C12, by material and method

### cobalt blue (CoAl2O4)
| source | value | notes |
|---|---|---|
| r2SCAN+U | 170 GPa | calculated |
| experiment | 170.3 GPa | single crystal, ultrasonic |

### vacancy-ordered double perovskite Rb2SnBr6 (Fm-3m)
| source | value | notes |
|---|---|---|
| MACE-MPA-0 (machine-learned potential) | 5.36 GPa | calculated |
| DFT (PBEsol) | 9.85 GPa | calculated |
| DFT (PBE) | 7.23 GPa | calculated |
| experiment | 10.4 GPa | Brillouin scattering / ultrasonics |

### α-Li3N
| source | value | notes |
|---|---|---|
| DFT (PBE) | 31.55 GPa | calculated |
| PET-OMAD-S+D3(BJ) (machine-learned potential) | 23.14 GPa | calculated |
| DFT (r2SCAN) | 30.8 GPa | calculated |
| experiment | 38 GPa | acoustic slopes of measured phonon dispersion curves |